DFT-r2SCAN predicts that monoclinic Cu2GeS3 [Cc] (+1% biaxial strain in the (010) plane) has an energy relative to the unstrained cell of 1.731 meV/atom and a mean in-plane stress, positive in tension of 1.502 GPa. DFT-HSE06 predicts that monoclinic MnVO4 [C2/m] has a sizes of the largest moments within atomic spheres (Mn) of 3.29 μB. r2SCAN+U+rVV10 gives monoclinic W2O2Te3Se4Cl8 [Cc] a sizes of spin moments (with spin-orbit coupling, W) of 0.33 μB and a net spin moment (with spin-orbit coupling) of 1.96 μB per formula unit. When AlN (F-43m) is measured, the highest zone-centre phonon is 646 cm⁻¹ (film, infrared spectroscopic ellipsometry). DFT-r2SCAN gives AlN [Pmn21] (remark: without LO-TO splitting) a highest zone-center phonon frequency of 880 cm⁻¹. r2SCAN+U shifted to the HSE06 gap gives rhombohedral NaAgMn2Cl6 [R3] a refractive index at long wavelengths of 1.81, an electronic permittivity of 3.26, a refractive index at 589 nm of 1.84, a birefringence at long wavelengths of 0.017, a birefringence at 589 nm of 0.018 and a Abbe number of 37. Measurements on IrPSe (pyrite-type derivative) find a density of 10.3 g/cm³ (298 K, ordered, X-ray density). DFT-r2SCAN predicts that IrPSe [P21/c] has an energy above hull of 27 meV/atom, a cohesive energy of 5.08 eV/atom, a density of 9.77 g/cm³ and a formation energy with spin-orbit coupling of -0.721 eV/atom. DFT-r2SCAN gives monoclinic KCoIrSe3 [P2_1/m] a largest spin moment within a sphere of 2.15 μB. DFT-r2SCAN predicts that hexagonal Sc6RhBi2 [P-62m] has a permittivity at 633 nm (ε1) of 3.2 and a permittivity at 633 nm (ε2) of 12.